Computed values

crystal & space group & system & functional & result & experiment \\
\hline
YCo$_{4}$B$_{4}$ & P4$_{2}$/nmc, No. 137 & (001) slab, terminated by 2 Co, with 2 B beneath and, on the other side, Y-terminated, with 2 Co beneath & r2SCAN meta-GGA & mean E$_{surf}$ 2.26 J/m2; azimuthally averaged mean surface stress (tensile > 0) 2.4 N/m & - \\
RbKLi$_{2}$Se$_{2}$ & P4mm, No. 99 & - & DFT-LDA & E$_{form}$ -1.3 eV atom⁻¹ & - \\
WOI$_{4}$ & I4/m, No. 87 & - & vdW-DF2 & E$_{form}$ -1.0 eV atom⁻¹ & - \\
α-SnS & Pnma & -2.25% uniaxial strain along [010] & HSE06 hybrid DFT & a 11.40 Å; lattice parameter b 3.876 Å; unit-cell edge length c 4.591 Å; density ρ 4.937 g/cm^3; mean NN distance 2.624 Å; shortest center-to-vertex distance in the S coordination polyhedron 2.624 Å & SnS (Pnma): a = 11.19, b = 3.98, c = 4.33 Å (295 K, synchrotron powder XRD, on the paper's own axes); unstrained SnS (Pnma): density = 5.08 g/cm³ (288 to 298 K) \\
MgCd$_{3}$Te$_{4}$ & Amm2, No. 38 & - & r2SCAN + SOC & undoped Seebeck coefficient at 900 K in the density-of-states scattering model -739 μV/K & - \\
Zr$_{2}$Ge & I4/mcm, No. 140 & - & r2SCAN meta-GGA & modulus of rigidity 89.5 GPa; Young's modulus of elasticity 217 GPa; Poisson's ratio ν 0.21; density ρ 7.05 g/cm^3; bulk modulus 127 GPa; universal anisotropy factor A$_{U}$ 0.14 & - \\
TlPbSbBr6 & P-31c & - & r2SCAN+rVV10 & density of states effective mass for electrons 2.5 m0; effective density of states for electrons at T = 300 K 9.7e+19 cm⁻³; energy separation to the next conduction band 0.00 eV; hole effective mass 0.61 m0; m*$_{DOS}$,h 0.58 m0; valence band effective density of states N$_{v}$ at 300 K 1.1e+19 cm⁻³ & - \\
NbIr$_{8}$ & I4/mmm, No. 139 & (110) slab, 5.8 Å film & GGA-PBEsol & DOS near E$_{F}$ (about ±0.2 eV) 1.214 states/eV per atom & - \\